DFT results

K2PdS2 (space group No. 71) was studied in HSE06+D3, where its calculated band-gap energy equals 2.32 eV.
Sc2MnRh5B2 (space group P4/mbm) was studied in r2SCAN meta-GGA, where its volume equals 13.3 A^3/atom. In the lab, Sc2MnRh5B2 (P4/mbm) shows a volume of 13.43 Å³/atom (diffraction).
AgCaF5 (space group No. 2) was studied in r2SCAN meta-GGA, where its crystal density equals 3.95 g/cm^3, its E_compound − E_competing phases equals 26 meV per atom and its E_coh equals 3.82 eV per atom.
Within r2SCAN+rVV10, from the optical spectrum, merenskyite (palladium ditelluride) is found to have an intraband plasma energy ħω_p of 5.64 eV. In experiments on PdTe2 (P-3m1), the plasma energy is 4.5 eV (in the basal plane, 10 K, infrared reflectivity).
ordered CuIn0.5Ga0.5O2 (space group No. 166) was studied in HSEsol, where its calculated direct gap Eg,dir equals 2.938 eV.
ordered NaTa0.5Nb0.5O3 (space group No. 146) was studied in r2SCAN+rVV10, where its crystal density equals 5.87 g/cm^3, its E_compound − E_competing phases equals 4 meV per atom and its E_coh equals 6.30 eV per atom.
alpha-lithium metaaluminate (space group No. 166) (-4.5% uniaxial strain along [0001], other dimensions held) was studied in PET-OMat-S (machine-learned potential), where its lowest q = 0 optical phonon frequency ν_opt (minus sign if imaginary) equals 297.8 1/cm.
Within r2SCAN+D4, claudetite II (diarsenic trioxide) (space group No. 14) is found to have a crystal density of 3.91 g/cm^3 and an E_compound − E_competing phases of 25 meV per atom. As measured, it has a density of 4.02 g/cm³ (monoclinic (claudetite II)).
O3Sr2Tl2 (space group No. 166) was studied in r2SCAN meta-GGA, where its ΔHf equals -2.01 eV per atom.
BaN2Zr (space group No. 129) was studied in DD-r2SCANH with spin-orbit coupling, where its calculated band-gap energy equals 2.33 eV. As measured, it has a band gap of 1.97 eV (polycrystal, optical absorption edge).
Eu3GdNaS5 (space group No. 8) was studied in DFT (PBE), where its crystal density equals 5.41 g/cm^3, its E_compound − E_competing phases equals 15 meV per atom, its E_coh equals 4.62 eV per atom and its electronic DOS g(EF) equals 0.38 per eV per atom.
manganese(II) chromate (MnCrO4) (space group No. 65) was studied in DFT (PBE), where its volume equals 9.5 A^3/atom. Experiment gives MnCrO4 (Cmcm) a volume of 12.84 Å³/atom (298 K, diffraction).
copper bismuthate (Bi2CuO4) (space group No. 130) was studied in r2SCAN+rVV10, where its shear elastic modulus equals 29 GPa and its Young's modulus equals 76 GPa.
Within DFT (PBEsol), Ag4BaGe2Mg2 (space group No. 123) is found to have a volume of 20.2 A^3/atom.
CrGe2O6 (space group No. 136) was studied in r2SCAN+U (remark: the magnetic order is undecided), where its total magnetic moment per atom equals 0.00 Bohr magnetons per atom.
Hf3Se5Te (space group No. 8) was studied in HSE06 hybrid DFT, where its calculated minimum direct band gap equals 1.75 eV.
magnesium ferrite (MgFe2O4) (space group No. 160) was studied in DFT (PBE), where its crystal density equals 4.39 g/cm^3, its E_compound − E_competing phases equals 63 meV per atom, its E_coh equals 5.05 eV per atom and its electronic DOS g(EF) equals 0.09 per eV per atom. Experiment gives MgFe2O4 (cubic, Fd-3m) a density of 4.52 g/cm³.
Within r2SCAN+rVV10, averaged at 300 K, BaHgSe2 (space group No. 62) is found to have a ⟨mh*⟩ of 0.50 m_0.
AlO(OH) (space group Pmn21) was studied in a fit to the RPA's screening (on r2SCAN's bands), where its inverse range of the dielectric screening equals 1.52 Å⁻¹.
Within DFT-LDA, tetragonal diplatinum silicide is found to have a ΔHf of -0.75 eV per atom. Experiment gives Pt2Si (I4/mmm) a formation enthalpy of -213 kJ/mol (298 K).
zinc-blende aluminium arsenide (space group No. 216) (-3.6% uniaxial strain along [110]) was studied in PET-OMAD-S (machine-learned potential), where its Tr(κL)/3 at 300 K equals 62.97 W/m-K and its directionally averaged lattice thermal conductivity at 300 K without isotope scattering equals 62.97 W/m-K. Experimentally, unstrained AlAs (F-43m) has a thermal conductivity of 0.8 W/(cm K) (300 K).
Within r2SCAN meta-GGA, Li5NpO6 (space group No. 151) is found to have a calculated band-gap energy of 1.29 eV.
Within r2SCAN meta-GGA, PtPb2 (space group I4/mcm) is found to have a shear elastic modulus of 15 GPa and a Young's modulus of 43 GPa.
Within r2SCAN meta-GGA, BaBiRb (space group No. 62) is found to have a crystal density of 4.97 g/cm^3, an E_compound − E_competing phases of 7 meV per atom and an E_coh of 2.60 eV per atom.
scheelite-type BaWO4 (space group I41/a) was studied in DFT (PBEsol), where its Hill shear modulus equals 25.27 GPa, its aggregate Young's modulus Y (VRH) equals 66.89 GPa, its stiffness matrix element C11 equals 98.35 GPa, its stiffness matrix element C12 equals 59.51 GPa and its stiffness matrix element C13 equals 43.93 GPa.
Within r2SCAN meta-GGA, Ac4Sb3Br (space group Pm-3m) is found to have a resistivity ρ at 300 K of 39.8 μΩ-cm.
YIn2AlN4 (space group I4/mmm) (at 2 GPa) was studied in optB88-vdW, where its calculated direct gap Eg,dir equals 0.577 eV.
Within a fit to the RPA's screening (on r2SCAN's bands), Ca2F6Sr (space group No. 164) is found to have an inverse range of the dielectric screening of 1.50 Å⁻¹.
Within derived from perturbation theory for the dielectric response (r2SCAN), Cd2ZrF8·6H2O (space group C2/c) is found to have a highest principal index of refraction of 1.54 and a maximum principal value of the zirconium Born effective charge tensor of 4.68 e.
AlBeCsP2 (space group No. 119) was studied in r2SCAN meta-GGA, where its crystal density equals 3.39 g/cm^3, its E_compound − E_competing phases equals -15 meV per atom and its E_coh equals 3.64 eV per atom.
Within r2SCAN meta-GGA, the (010) surface of Th3Rh (space group Cmcm) is found to have an electron work function of 3.18 eV.
Within r2SCAN meta-GGA, NaBaFe2O6 (space group P1) is found to have a ΔHf of -1.75 eV per atom.